Computed values

Formula & Space group & System & Theory & Remark & Result & observed \\
\hline
Ti2P & P-62m & - & r2SCAN & - & absorption of a small sphere in water (400 to 700 nm) 17 μm²/μm³; absorption of a small sphere in water (700 to 1350 nm) 3.1 μm²/μm³ & - \\
Y-123 (yttrium barium copper oxide) & - & - & LDA & - & lattice constant a 3.750 Å; lattice constant b 3.815 Å; lattice constant c 11.336 Å & a = 3.814, b = 3.881, c = 11.639 Å (diffraction, on the paper's own axes) \\
LiZnCdGaSe4 & I-4 & - & HSE06 & - & lattice constant a 5.910 Å; lattice constant c 11.30 Å; density 4.798 g/cm³; mean distance to the nearest neighbour 2.472 Å; shortest distance from Li to its first shell of neighbours 2.556 Å; longest distance from Li to its first shell of neighbours 2.556 Å & - \\
TaWB(110) surface & Cmcm & W termination above B & r2SCAN & - & work function 4.21 eV & - \\
Ti4NbRu & C2/m & - & r2SCAN & - & elastic constant (C46) -11.2 GPa & - \\
V2Rh2In & I4/mmm & - & MACE-MPA-0 (machine-learned potential) & - & energy of formation -0.38 eV/atom & - \\
BaLaIn2Sn2 & P-3m1 & - & r2SCAN & - & interband ε2 (3 eV) 17; interband ε2 (5 eV) 7.0 & - \\
Ag6SiO4(SO4) & I41/amd & - & r2SCAN with spin–orbit coupling & The undoped crystal's own electrons and holes change the coefficient by 10 μV/K or more up to 10¹⁹ per cm³ at 300 K, up to 10²⁰ at 600 K and up to 10²⁰ at 900 K, and the second set's often at heavier doping and lower temperature too. Those values, of which some even have their sign reversed, hang on the gap, and on giving electrons and holes the same relaxation time. r2SCAN usually makes a gap too narrow. HSE06 gives these bands a gap of 0.90 eV & undoped carriers of each sign (300 K) 3.9e+18 per cm³; undoped carriers of each sign (600 K) 2.6e+19 per cm³; undoped carriers of each sign (900 K) 6.7e+19 per cm³ & - \\
Sr2Sn & Pnma & tin interstitial, Δμ at the growth limit of lowest defect ΔH_f & r2SCAN with HSE06 band edges & - & formation energy with Fermi level in mid gap 1.85 eV & - \\
ScTaPt2Sn2 & Pmn21 & - & r2SCAN & - & field gradient Vzz (Sc) 1.32 ×10²¹ V/m²; field gradient's asymmetry (Sc) 0.27; quadrupole coupling size (Sc) 7.01 MHz; highest NQR line (Sc) 1.49 MHz; field gradient Vzz (Ta) -4.39 ×10²¹ V/m²; field gradient's asymmetry (Ta) 0.70 & - \\
BaBiO(BO3) & Pnma & - & r2SCAN & - & calculated least direct gap with spin-orbit coupling 3.98 eV & - \\
BiMn7O12(110) surface & Cm & 2 O termination above O & r2SCAN & - & mean surface energy 1.04 J/m²; mean tensile surface stress averaged over directions 2.8 N/m & - \\
ScAlF6 & Fm-3m & - & r2SCAN & - & energy above hull 0.0 meV/atom; cohesive energy 5.68 eV/atom; density 2.78 g/cm³ & - \\
Li2IrGa & F-43m & - & r2SCAN & - & shear modulus 44.2 GPa; Young's modulus 116 GPa; Poisson ratio 0.32; density 8.74 g/cm³; hydrostatic bulk modulus 106 GPa; universal anisotropy index 2.2 & - \\
DyRhBi & P-62m & - & r2SCAN+rVV10 & - & bulk modulus 113 GPa & - \\
InSeF & C2/m & - & r2SCAN+rVV10 & - & gap slope with pressure -136 meV/GPa; calculated gap slope with log volume 2.75 eV; calculated least direct gap slope with log volume 0.78 eV; hydrostatic bulk modulus 20.2 GPa & - \\
MnPaSbO6 & P-31c & - & r2SCAN+U & - & distance to the next valence band of its spin 0.04 eV & - \\
SnGe6Se8 & R-3 & - & r2SCAN+rVV10 & - & distance to the next valence band 0.08 eV & - \\
CaHfO3 (calcium hafnate) & P4mm & - & r2SCAN & - & bulk over shear modulus 3.85; longitudinal sound speed 5.46 km/s; transverse sound speed 2.40 km/s; mean sound speed 2.71 km/s; Debye temperature 336 K; minimum lattice thermal conductivity 0.99 W/(m K) & - \\
Bi3Se4 (0001) [R-3m] on BeO (10-10) [P63mc] & - & - & r2SCAN+rVV10 & - & shortest distance across 2.89 Å; interface dipole -0.25 eV & - \\
MgO (100) [Fm-3m] on CdSnP2 (100) [I-42d] & - & - & r2SCAN+rVV10 & - & work of separation 0.247 J/m²; shortest distance across 2.89 Å; interface dipole -0.225 eV & - \\
GeSn (Sn fraction 0.03125)/SiGe (Ge fraction 0.1875) heterostructure (substrate: Si0.75Ge0.25(001)) & - & - & HSE06 with spin–orbit coupling & - & electron barrier from the first layer into the second -0.384 eV; hole barrier from the first layer into the second 0.899 eV; calculated first layer's gap 0.493 eV; calculated second layer's gap 1.01 eV & - \\
Mg2Cu2Ga & Immm & - & r2SCAN & - & volume 16.1 Å³/atom & - \\
Ba2Zn3Ga4Sn & P-4m2 & - & r2SCAN & - & mean interband ε2 from 800 to 2500 nm 28 & - \\
ThAl3 & P63/mmc & - & r2SCAN & - & plasma frequency 4.58 eV; rms Fermi velocity 5.58 ×10⁵ m/s; resistivity times mean free path 14.0 ×10⁻¹⁶ Ω m²; lowest plasma frequency 4.24 eV; highest plasma frequency 5.19 eV; resistivity times mean free path along best axis 11.6 ×10⁻¹⁶ Ω m² & - \\
Ag2Pd14Te9 & I4/m & - & r2SCAN & metallic, and in good metals electrons carry most of the heat & bulk over shear modulus 2.98; longitudinal sound speed 3.93 km/s; transverse sound speed 1.89 km/s; mean sound speed 2.13 km/s; Debye temperature 235 K; minimum lattice thermal conductivity 0.59 W/(m K) & - \\
C13H17N3O & Cc & - & r2SCAN+rVV10 & - & electrons per atom (filled shells, N 2p) 3.4; band centre from the valence band top (filled shells, N 2p) -3.64 eV & - \\
Cu5AuGa2 & I4/mmm & - & r2SCAN & - & energy of formation -0.07 eV/atom & - \\
CaIn2Te4 & I-4 & - & r2SCAN+rVV10 & - & energy above hull 92 meV/atom; cohesive energy 3.26 eV/atom; density 5.10 g/cm³; formation energy with spin-orbit coupling -0.753 eV/atom & - \\
ScOBr/Mo0.25W0.75S2 bilayer & - & - & HSE06 with r2SCAN's spin-orbit shift & - & calculated lower sheet's gap 2.05 eV; calculated upper sheet's gap 4.83 eV & - \\
L12 DyAl3 & - & - & r2SCAN+rVV10 & - & work of adhesion to Al(111) by r2SCAN+rVV10 2.36 J/m² & - \\
parakeldyshite (Na2ZrSi2O7) & - & electrons in the conduction band & r2SCAN with spin–orbit coupling & - & Seebeck coefficient at 300 K (doping 1e+18 per cm³) -448 μV/K; Seebeck coefficient at 300 K (doping 1e+19 per cm³) -255 μV/K; Seebeck coefficient at 300 K (doping 1e+20 per cm³) -98 μV/K; Seebeck coefficient at 300 K (doping 1e+21 per cm³) -40 μV/K & - \\